1. TiSnPtTe6 (P3m1, trigonal): HSE06+D3(BJ) calculated band gap Eg 0.00 eV
2. MoVAl6 (P4/mmm, tetragonal): DFT (PBEsol) calculated band gap Eg 0.00 eV
3. Ga2TeSe2 (Cc, monoclinic): hybrid DFT (HSE06) calculated band gap Eg 2.12 eV
4. SrLa2Cu2O6 (I4/mmm, tetragonal): hybrid DFT (HSE06) calculated band gap Eg 2.86 eV
5. La3PSe6 (Cmc21, orthorhombic): hybrid DFT (HSE06) calculated band gap Eg 2.17 eV
6. Zn3Al5 (P-1, triclinic): DFT (r2SCAN) calculated band gap Eg 0.00 eV
7. WPtS3Te (P3m1, trigonal), in the unit cell of VPtS3Te: r²SCAN+rVV10 calculated band gap Eg 0.00 eV
8. K2PuHfSe4 (P2/m, monoclinic): hybrid DFT (HSE06) calculated band gap Eg 0.00 eV
9. K3BaY3Te7 (P3m1): hybrid DFT (HSE06) calculated band gap Eg 1.02 eV
10. Rb2U2SnTe6 (C2/m, monoclinic): r²SCAN+rVV10 calculated band gap Eg 0.41 eV
11. Lu2Si2O7 (C2/m, monoclinic), shear strain of +2.25% between the [001] and [010] directions: r²SCAN+rVV10+SOC calculated band gap Eg 5.12 eV [measured: unstrained Lu2Si2O7 (C2/m): optical gap 7.15 eV (10 K, exciton peak in synchrotron VUV luminescence excitation)]
12. MoP2 (Cmc21, orthorhombic), +1.6% equibiaxial strain in (001), other strain components zero: DFT (PBEsol) calculated band gap Eg 0.00 eV [measured: unstrained MoP2 (orthorhombic Cmc21): band gap 0 eV (metallic, no gap)]
13. ordered InAs0.4Sb0.6 (Imm2, orthorhombic), (001) in-plane biaxial strain of -3%: HISS calculated band gap Eg 0.45 eV [measured: unstrained InAs0.4Sb0.6 (alloy, F-43m): optical gap 0.1 eV (298 K, approximate composition of gap minimum; may be raised by Moss-Burstein shift, optical absorption)]
14. La2Ge2Te7 (C2/m): vdW-DF-cx calculated band gap Eg 0.00 eV
15. BaAlSi4O3N5 (Cmc21, orthorhombic): hybrid DFT (HSE06) calculated band gap Eg 4.56 eV
16. SrCaSn2O6 (Pmc21): hybrid DFT (HSE06) calculated band gap Eg 3.82 eV
17. Co3CuAl4 (P4/mmm, tetragonal), ε_[100] = +1.2%, uniaxial: DFT (PBEsol) calculated band gap Eg 0.00 eV
18. Au2GaGe2 (Cmc21, orthorhombic): DFT (r2SCAN) calculated band gap Eg 0.00 eV
19. (100) KCdAs surface (P4/nmm, tetragonal), film 11.3 angstroms in thickness: DFT (r2SCAN) calculated band gap Eg 0.55 eV
20. LaIr2Zn2B (P4/mmm, tetragonal): DFT (r2SCAN) calculated band gap Eg 0.00 eV
21. PbHf2O5 (P-1, triclinic): hybrid DFT (HSE06) calculated band gap Eg 3.81 eV
22. Y2GaAl4Si (Amm2, orthorhombic): hybrid DFT (HSE06) calculated band gap Eg 0.00 eV
23. (100) BaMnP surface (P4/nmm, tetragonal), film 3.8 angstroms in thickness: PBEsol+SOC calculated band gap Eg 0.00 eV
24. (11-20) HgIn4P4S surface (R3m, rhombohedral), film 8.3 angstroms in thickness: hybrid DFT (HSE06) calculated band gap Eg 2.02 eV